According to r2SCAN meta-GGA, marcasite-type RuP$_2$ has an ω$_{max}$ of 507 1/cm, a mean phonon frequency of 309 1/cm, a Debye temp. (from avg. phonon frequency) of 592 K, a largest phonon band gap of 0 1/cm, a vibrational zero-point energy of 57.4 meV atom⁻¹ and a mass-specific isochoric heat capacity at 298 K of 0.378 J/g·K.

According to r2SCAN meta-GGA, ZnAl$_2$Se$_4$ [Fd-3m] has an ω$_{max}$ of 387 1/cm, a highest zone-centre LO frequency of 386 1/cm, a mean phonon frequency of 187 1/cm, a Debye temp. (from avg. phonon frequency) of 358 K, a largest phonon band gap of 16 1/cm and a vibrational zero-point energy of 34.7 meV atom⁻¹.

At the r2SCAN meta-GGA level, Rb2NaRhH6 [P-3m1] shows an ω$_{max}$ of 1826 1/cm, a mean phonon frequency of 660 1/cm, a Debye temp. (from avg. phonon frequency) of 1267 K, a largest phonon band gap of 467 1/cm, a vibrational zero-point energy of 122.8 meV atom⁻¹ and a mass-specific isochoric heat capacity at 298 K of 0.457 J/g·K.

At the r2SCAN meta-GGA level, LaNi$_2$B$_2$C [I4/mmm] shows an ω$_{max}$ of 1262 1/cm, a mean phonon frequency of 360 1/cm, a Debye temp. (from avg. phonon frequency) of 691 K, a largest phonon band gap of 406 1/cm, a vibrational zero-point energy of 66.9 meV atom⁻¹ and a mass-specific isochoric heat capacity at 298 K of 0.399 J/g·K. In the lab, it shows a Debye temperature of 495 K (calorimetric, specific heat).

According to r2SCAN meta-GGA, PbZnF$_6$ [R-3] has an ω$_{max}$ of 567 1/cm, a highest zone-centre LO frequency of 561 1/cm, a mean phonon frequency of 249 1/cm, a Debye temp. (from avg. phonon frequency) of 478 K, a largest phonon band gap of 72 1/cm and a vibrational zero-point energy of 46.4 meV atom⁻¹.

At the r2SCAN meta-GGA level, Gd$_2$Si$_2$O$_7$ [Pnma] shows an ω$_{max}$ of 1060 1/cm, a highest zone-centre LO frequency of 1058 1/cm, a mean phonon frequency of 437 1/cm, a Debye temp. (from avg. phonon frequency) of 839 K, a largest phonon band gap of 190 1/cm and a vibrational zero-point energy of 81.3 meV atom⁻¹.

According to r2SCAN+rVV10, Ta$_2$PdSe$_2$S$_4$ [C2/m] (remark: may be too low, without LO-TO splitting) has an ω$_{max}$ of 377 1/cm.

According to r2SCAN+U, BiMgCo3O8 [R-3m] (remark: may be too low, without LO-TO splitting) has an ω$_{max}$ of 672 1/cm.

According to r2SCAN+U, Sr$_9$Ni$_7$O$_{21}$ [R-3c] has an ω$_{max}$ of 696 1/cm, a mean phonon frequency of 329 1/cm, a Debye temp. (from avg. phonon frequency) of 631 K, a largest phonon band gap of 15 1/cm, a vibrational zero-point energy of 61.1 meV atom⁻¹ and a mass-specific isochoric heat capacity at 298 K of 0.475 J/g·K.

According to r2SCAN meta-GGA, thenardite-type Ag$_2$SO$_4$ has an ω$_{max}$ of 1122 1/cm, a highest zone-centre LO frequency of 1122 1/cm, a mean phonon frequency of 386 1/cm, a Debye temp. (from avg. phonon frequency) of 740 K, a largest phonon band gap of 338 1/cm and a vibrational zero-point energy of 71.7 meV atom⁻¹.

At the r2SCAN+U+rVV10 level, RbVCl3 [P63/mmc] shows an ω$_{max}$ of 333 1/cm, a highest zone-centre LO frequency of 328 1/cm, a mean phonon frequency of 158 1/cm, a Debye temp. (from avg. phonon frequency) of 304 K, a largest phonon band gap of 0 1/cm and a vibrational zero-point energy of 29.5 meV atom⁻¹.